Computed values

Q: What does DFT-r2SCAN give for double perovskite Ca2NiWO6?
A: The maximum atomic magnetic moment μ_max is 1.64 μ_B, the μ0M is 0.00 T and the energy by which FM order is favored over the best competing order is -20 meV per magnetic atom.
Experimentally, it has an ordered moment of 1.94 μB (for Ni, 10 K, neutron powder diffraction).

Task: estimate the DFT-r2SCAN result for CaPt3Sn2 (P6/mmm).
Answer: N_3d(EF) of Ca in states/(eV·Ca atom) 0.33, N_5d(EF) of Pt in states/(eV·Pt atom) 0.55, N_5s(EF) of Sn in states/(eV·Sn atom) 0.072 and N_5p(EF) of Sn in states/(eV·Sn atom) 0.48

Task: estimate the DFT-r2SCAN result for LaSc2Ga4 (Immm, No. 71).
Answer: unscreened intraband plasma energy 2.94 eV, lowest of the three principal unscreened plasma energies 2.02 eV, energy of the lowest plasmon mode 13.65 eV, solar absorptance at zero transmittance 49 %, visible transmittance T_vis at a film thickness of 10 nm 31 % and spectral width of the hyperbolic regime 0.00 eV

Task: estimate the DFT-PBEsol result for Ga3BN2As2 (Pm, No. 6).
Answer: heat of formation -0.24 eV per atom

Task: estimate the DD-r2SCANH result for BaSeI (Immm, No. 71).
Answer: calculated energy band gap 3.92 eV

Q: What does DFT-r2SCAN give for Ag5InSn (P4/mmm, No. 123)?
A: The unscreened intraband plasma energy is 7.64 eV, the lowest of the three principal unscreened plasma energies is 7.54 eV, the energy of the lowest plasmon mode is 8.43 eV, the localized surface plasmon resonance quality factor −ε1/ε2 at 633 nm is 1.4, the solar absorptance at zero transmittance is 20 % and the visible transmittance T_vis at a film thickness of 10 nm is 37 %.

Task: estimate the DFT-r2SCAN result for Sc3Pd (Pnma).
Answer: calculated energy band gap 0.00 eV

Q: What does DFT-PBEsol give for SrPtAl3 (I4mm)?
A: The mean density of states in a window of roughly ±0.2 eV centred on EF is 0.458 states/eV per atom, the shear modulus (VRH average) is 37.52 GPa, the modulus of elasticity (Hill average) is 97.43 GPa, the elastic constant C11 is 125.3 GPa, the elastic constant C12 is 38.57 GPa and the elastic constant C13 is 67.92 GPa.